Simulation summary

[r²SCAN] quadruple perovskite SrCu3Sn4O12, absolute temperature 600 K: cubic-to-harmonic force ratio in percent at classical thermal displacements = 22, 100 × κ_C/(κ_P + κ_C) = 11
[revPBE] CrB-type ZrPd: enthalpy of formation = -0.65 eV/atom; vs measured: ZrPd (Cm): formation enthalpy = -122.6 kJ/mol (high-temperature mixing calorimetry at 1400 K)
[HSE] beta-Ga2O3 (C2/m), Be on Ga's site next to Ca on Ga's site: association energy for Be(Ga)^0 + Ca(Ga)^0 → (Be(Ga)-Ca(Ga))^0 (isolated defects minus complex) = 1.20 eV, association energy for Be(Ga)^0 + Ca(Ga)^-1 → (Be(Ga)-Ca(Ga))^-1 (isolated defects minus complex) = 0.41 eV, association energy for Be(Ga)^-1 + Ca(Ga)^-1 → (Be(Ga)-Ca(Ga))^-2 (isolated defects minus complex) = -0.24 eV
[r2SCAN shifted to the HSE06 gap] CsBiTeO6 (P312): direct absorption onset at α = 1 μm⁻¹ = 3.63 eV, calculated absorption onset relative to the band gap = 0.61 eV, direct absorption onset at α = 10 μm⁻¹ = 3.92 eV, direct contribution to the absorption coefficient at 589 nm = 0.00 per μm, maximum theoretical PV efficiency for a 0.5-micrometer-thick absorber (direct absorption only) = 1.1 %
[HSE] TmBi2O4Br (#123), (001)-oriented surface, half a layer of Br termination above Bi, from the bulk band edges (remark: 4f levels left out): CBM depth below vacuum = 4.97 eV
[r²SCAN] Sr2PtGeN (#11): intensity reflection coefficient at 450 nm = 28 %, intensity reflection coefficient at 550 nm = 41 %, intensity reflection coefficient at 633 nm = 41 %, intensity reflection coefficient at 650 nm = 40 %
[r²SCAN] BaCuMg2S4 (#63): shortest Cu–S bond length = 2.25 Å, shortest Mg–S bond length = 2.60 Å, shortest Ba–S bond length = 3.10 Å
[r²SCAN] ZrNi2Si2 (I4/mmm), -0.75% biaxial strain in the (110) plane: ε_zz (z normal to the (110) plane) = 0.697 %